Simulation summary

Within PBEsol, LaOCl (P4/nmm, tetragonal) is found to have a lowest optical phonon at the zone centre (negative if imaginary) of 115.4 cm⁻¹, a mean lattice thermal conductivity at 300 K of 5.279 W/(m K), a lattice thermal conductivity across the c axis at 300 K of 6.863 W/(m K), a lattice thermal conductivity along the c axis at 300 K of 2.113 W/(m K) and a mean lattice thermal conductivity at 300 K with a single isotope of each element of 5.332 W/(m K).
Within PBEsol, beta-Si3N4 (P63/m) (started as P63/m) is found to have a lowest optical phonon at the zone centre (negative if imaginary) of 174.2 cm⁻¹, a mean lattice thermal conductivity at 300 K of 157.8 W/(m K), a lattice thermal conductivity across the c axis at 300 K of 106.2 W/(m K), a lattice thermal conductivity along the c axis at 300 K of 261.0 W/(m K) and a mean lattice thermal conductivity at 300 K with a single isotope of each element of 164.8 W/(m K). In experiments on it, the thermal conductivity is 29 W/(m K) (ceramic, hot-pressed sintered body), the thermal conductivity is 69 W/(m K) (in the basal plane, 300 K) and the thermal conductivity is 180 W/(m K) (β, along c, individual grain in sintered ceramic, thermoreflectance microscopy).
Within PET-OMAD-S (machine-learned potential), Ca2N (R-3m, rhombohedral) (biaxial ε∥ = -1.5%, (0001) plane) is found to have a lowest optical phonon at the zone centre (negative if imaginary) of 178.8 cm⁻¹.
NiAl (P4/mmm, tetragonal) (at the lattice parameters of NiCu) was studied in PET-OMat-S (machine-learned potential), where its lowest optical phonon at the zone centre (negative if imaginary) equals 262.0 cm⁻¹.
Sc2InAlN4 (Cmmm, orthorhombic) was studied in PET-OMat-S (machine-learned potential), where its lowest optical phonon at the zone centre (negative if imaginary) equals 125.3 cm⁻¹.
Within PBEsol, antifluorite Li2S (Fm-3m) (+1.5% biaxial strain in the (110) plane) is found to have a lowest optical phonon at the zone centre (negative if imaginary) of 310.6 cm⁻¹.
Within MACE-MPA-0 (machine-learned potential), RuIrGeSi (P4mm) is found to have a lowest optical phonon at the zone centre (negative if imaginary) of 30.98 cm⁻¹.
WHfSi (I4mm) was studied in MACE-MPA-0 (machine-learned potential), where its lowest optical phonon at the zone centre (negative if imaginary) equals 81.74 cm⁻¹.
GaAl3P2As2 (Pm, monoclinic) (biaxial ε∥ = -1%, (001) plane) was studied in PBE, where its lowest optical phonon at the zone centre (negative if imaginary) equals 87.62 cm⁻¹, its mean electronic relative permittivity equals 9.503 and its long-wavelength refractive index (mean over directions) equals 3.083.
AlBN2 (R3m) (+2% biaxial strain in the (0001) plane) was studied in r²SCAN, where its lowest optical phonon at the zone centre (negative if imaginary) equals 314.5 cm⁻¹.
HfTi2C3 (I4/mmm, tetragonal) was studied in r²SCAN, where its lowest optical phonon at the zone centre (negative if imaginary) equals 180.5 cm⁻¹.
B2AsSb (P-4m2, tetragonal) ((001) biaxial strain, ε∥ = +3.6%, ε⊥ = 0) was studied in PET-MAD-S 1.6 (machine-learned potential), where its lowest optical phonon at the zone centre (negative if imaginary) equals 158.2 cm⁻¹.